| compound | symmetry | case | functional | remark | result | experiment |
|---|---|---|---|---|---|---|
| NaCl-type gadolinium monotelluride | - | - | r2SCAN meta-GGA | - | highest magnetic moment on any atom 7.15 μB; μ_0M 0.00 T; magnitude of the spin polarisation of the Fermi-level density of states 0.00 %; energetic preference for ferromagnetism over the lowest-lying alternative ordering -55.1 meV per magnetic atom | - |
| orthorhombic Cu2MnGeS4 | - | - | HSE06 hybrid DFT | - | highest magnetic moment on any atom 4.32 μB; μ_0M 0.00 T; energetic preference for ferromagnetism over the lowest-lying alternative ordering -4 meV per magnetic atom | ordered moment = 4.3 μB (for Mn, neutron diffraction) |
| perovskite strontium hafnium sulfide | Pnma, No. 62 | V_Sr defect, Δμ at the growth limit of lowest defect ΔH_f | r²SCAN with HSE06 band edges | further charges may be stable | formation energy ΔE_f with the Fermi level at the center of the bandgap 1.60 eV | - |
| La2MgCo(001) | C2/m, No. 12 | terminated by La over Mg | r2SCAN meta-GGA | - | direction-averaged surface stress (tensile positive) -0.2 N/m | - |
| ScTaO4 (scandium tantalate) | Pnc2, No. 30 | - | r2SCAN meta-GGA | - | square root of the a-axis mean-square displacement of Sc at 298 K 0.064 Å; RMS atomic displacement (Sc, b axis, 298 K) 0.067 Å; rms displacement of Sc along c at 298 K 0.068 Å; square root of the a-axis mean-square displacement of Ta at 298 K 0.055 Å; RMS atomic displacement (Ta, b axis, 298 K) 0.055 Å; rms displacement of Ta along c at 298 K 0.058 Å | - |
| MgO (magnesia) | Fm-3m, No. 225 | Al_Mg–B_Mg | r2SCAN meta-GGA | Al_Mg–B_Mg(-1) has rearranged away from the named sites; Al_Mg–B_Mg can rearrange into a lower defect | (+/−) level relative to the valence band maximum 4.99 eV | - |
| ordered VTa0.5Nb0.5O4 | Cmm2, No. 35 | AFM, alternating (110) planes | r2SCAN meta-GGA | - | average volume per atom 11.1 Å³ per atom | - |
| cubic boron arsenide | F-43m, No. 216 | B_As defect, Δμ at the growth limit of lowest defect ΔH_f | r²SCAN with HSE06 band edges | further charges may be stable | formation energy ΔE_f with the Fermi level at the center of the bandgap 2.23 eV | - |
| Ge6SiC | P3m1, No. 156 | - | GFN1-xTB (tight binding) | - | average volume per atom 21.2 Å³ per atom | - |
| Ag3SnTe3 | R-3, No. 148 | - | r²SCAN+rVV10 | - | ΔE_f -0.11 eV/atom | - |
| Y2Rh3AuZn2 | P4/mmm, No. 123 | - | r²SCAN+rVV10 | - | average volume per atom 17.0 Å³ per atom | - |
| Y3PdAl5 | P-62m, No. 189 | - | SCAN+rVV10 | - | density of states within about 0.2 eV of the Fermi energy 0.289 states/eV per atom | - |